HSE12 predicts that CN₃Ta₄ (space group P2/m, monoclinic) has a computed band gap of 0.0 eV. vdW-DF2 gives PdSiSe3 (space group C2/m) (+1% uniaxial strain along [100]) a computed band gap of 1.0 eV. r2SCAN+rVV10 predicts that BrCuLaP (space group R-3m, rhombohedral) has a computed band gap of 1.0 eV. hybrid DFT (HSE06) gives Cl₁₂Fr₄MnSb₂ (space group R-3m, rhombohedral) a computed band gap of 3.4 eV. hybrid DFT (HSE06) gives LiNbO3-type ZnTiO3 (space group R3c) a computed band gap of 4.7 eV. Experimentally, ZnTiO3 (R-3) has a band gap of 3.1 eV. DFT (r2SCAN) predicts that As₂CaNi (space group Cmcm, orthorhombic) has a computed band gap of 0.0 eV. hybrid DFT (HSE06) gives a (010) slab of Ag₂GeHgS₃Se (space group Cm, monoclinic) (15.9 Å thick layer) a computed band gap of 1.7 eV. PBE0 gives BaBiFMg (space group P4/nmm, tetragonal) a computed band gap of 2.2 eV. Experiment gives it a band gap of 0.9 eV (LaOAgS-type (1111) tetragonal, powder, diffuse reflectance).